- La<sub>2</sub>MgCo<sub>9</sub> (R3m): r²SCAN energy above the convex hull 100 meV atom⁻¹, E<sub>coh</sub> 4.28 eV per atom, DOS at E<sub>F</sub> 0.92 per eV per atom, unenhanced Sommerfeld coefficient γ 25.9 mJ/(mol K²), density 7.69 g cm⁻³
- Sr<sub>2</sub>Au<sub>6</sub>Al<sub>3</sub> (R-3c): r²SCAN energy above the convex hull 0.0 meV atom⁻¹, E<sub>coh</sub> 3.88 eV per atom, DOS at E<sub>F</sub> 0.38 per eV per atom, unenhanced Sommerfeld coefficient γ 10.0 mJ/(mol K²), density 10.55 g cm⁻³, E<sub>form</sub> (SOC) -0.718 eV per atom
- Y4C2Te (R-3m): r²SCAN+rVV10 energy above the convex hull 55 meV atom⁻¹, E<sub>coh</sub> 5.81 eV per atom, DOS at E<sub>F</sub> 0.44 per eV per atom, unenhanced Sommerfeld coefficient γ 7.21 mJ/(mol K²), density 5.26 g cm⁻³, E<sub>form</sub> (SOC) -0.768 eV per atom
- YZrFe4Si4 (P4/mmm): r²SCAN energy above the convex hull 15 meV atom⁻¹, E<sub>coh</sub> 5.27 eV per atom, DOS at E<sub>F</sub> 0.34 per eV per atom, unenhanced Sommerfeld coefficient γ 8.1 mJ/(mol K²), density 5.74 g cm⁻³
- Cr6CN3 (P1): r²SCAN energy above the convex hull 172 meV atom⁻¹, E<sub>coh</sub> 4.64 eV per atom, DOS at E<sub>F</sub> 0.24 per eV per atom, unenhanced Sommerfeld coefficient γ 5.6 mJ/(mol K²), density 6.22 g cm⁻³
- CaGe<sub>3</sub> (R-3m): r²SCAN energy above the convex hull 204 meV atom⁻¹, E<sub>coh</sub> 3.65 eV per atom, DOS at E<sub>F</sub> 0.38 per eV per atom, unenhanced Sommerfeld coefficient γ 3.60 mJ/(mol K²), density 5.13 g cm⁻³ [measured: CaGe3 (I4/mmm): Sommerfeld coefficient 6.32 mJ/(mol K²) (from the heat capacity)]
- FeRh<sub>2</sub>Pt<sub>9</sub> (P4/mmm): r²SCAN energy above the convex hull 20 meV atom⁻¹, E<sub>coh</sub> 5.67 eV per atom, DOS at E<sub>F</sub> 1.25 per eV per atom, unenhanced Sommerfeld coefficient γ 35.3 mJ/(mol K²), density 18.82 g cm⁻³, E<sub>form</sub> (SOC) -0.108 eV per atom
- La<sub>4</sub>P<sub>3</sub> (I-43d): r²SCAN+rVV10 energy above the convex hull 16 meV atom⁻¹, E<sub>coh</sub> 5.49 eV per atom, DOS at E<sub>F</sub> 1.02 per eV per atom, unenhanced Sommerfeld coefficient γ 16.80 mJ/(mol K²), density 5.94 g cm⁻³
- DyRuAsO (P4/nmm): r²SCAN energy above the convex hull 0.0 meV atom⁻¹, DOS at E<sub>F</sub> 0.23 per eV per atom, unenhanced Sommerfeld coefficient γ 2.20 mJ/(mol K²), density 9.07 g cm⁻³
- Y3Ni (Pnma): r²SCAN energy above the convex hull 0.0 meV atom⁻¹, E<sub>coh</sub> 4.46 eV per atom, DOS at E<sub>F</sub> 0.94 per eV per atom, unenhanced Sommerfeld coefficient γ 8.84 mJ/(mol K²), density 5.07 g cm⁻³
- CaLaCuGe (F-43m): r²SCAN energy above the convex hull 117 meV atom⁻¹, E<sub>coh</sub> 3.94 eV per atom, DOS at E<sub>F</sub> 0.26 per eV per atom, unenhanced Sommerfeld coefficient γ 2.44 mJ/(mol K²), density 5.40 g cm⁻³
- Y<sub>3</sub>Pt<sub>2</sub>Al<sub>3</sub> (Pnma): r²SCAN energy above the convex hull 59 meV atom⁻¹, E<sub>coh</sub> 5.30 eV per atom, DOS at E<sub>F</sub> 0.74 per eV per atom, unenhanced Sommerfeld coefficient γ 13.92 mJ/(mol K²), density 7.19 g cm⁻³, E<sub>form</sub> (SOC) -0.989 eV per atom